CaPt8P2 (C2/m, no. 12) | r2SCAN | hull distance 0.0 meV per atom | cohesive energy E_c 5.57 eV atom⁻¹ | density of states at the Fermi level 0.43 per eV per atom | γ_band 11.2 mJ/(mol K²) | D_calc 15.55 g/cc | SOC-corrected formation energy -0.593 eV atom⁻¹
Ca2Rh3 (Immm) | r2SCAN | hull distance 55 meV per atom | cohesive energy E_c 4.47 eV atom⁻¹ | density of states at the Fermi level 0.49 per eV per atom | γ_band 5.80 mJ/(mol K²) | D_calc 6.35 g/cc
a-Fe56Ni20Nb16Co8 | r2SCAN (remark: a learned potential made the glass; some cells are partly ordered) | vibrational entropy (300 K) 3.73 k_B per atom | phonon zero-point energy 34.8 meV per atom
Zr4NbN4 (I4/m) | PBEsol+DMFT | electronic heat capacity coefficient 8.127 mJ/(mol K²)
monoclinic K2TeBr6 | r²SCAN+rVV10 | vibrational contribution to the entropy at 50 K 97.2 J/(mol K) | vibrational contribution to the entropy at 100 K 209.7 J/(mol K) | vibrational contribution to the entropy at 200 K 350.1 J/(mol K) | vibrational contribution to the entropy at 298 K 437.4 J/(mol K) | vibrational contribution to the entropy at 600 K 592.2 J/(mol K) | vibrational contribution to the entropy at 1000 K 706.5 J/(mol K)
TaMn2 (Fd-3m) | r2SCAN | hull distance 42 meV per atom | cohesive energy E_c 4.86 eV atom⁻¹ | density of states at the Fermi level 0.87 per eV per atom | γ_band 6.15 mJ/(mol K²) | D_calc 11.68 g/cc | SOC-corrected formation energy -0.059 eV atom⁻¹ [experimental value: TaMn2 (P63/mmc): formation enthalpy -43 kJ/mol, or -0.15 eV per atom (by direct synthesis calorimetry)]
VCoPt6 (P4/mmm, no. 123) | r2SCAN | hull distance 0.0 meV per atom | cohesive energy E_c 5.79 eV atom⁻¹ | density of states at the Fermi level 0.84 per eV per atom | γ_band 15.76 mJ/(mol K²) | D_calc 18.22 g/cc | SOC-corrected formation energy -0.335 eV atom⁻¹
RuPd2Pt8 (C2/m) | r2SCAN | hull distance 11 meV per atom | cohesive energy E_c 5.47 eV atom⁻¹ | density of states at the Fermi level 1.24 per eV per atom | γ_band 32.0 mJ/(mol K²) | D_calc 18.68 g/cc | SOC-corrected formation energy -0.018 eV atom⁻¹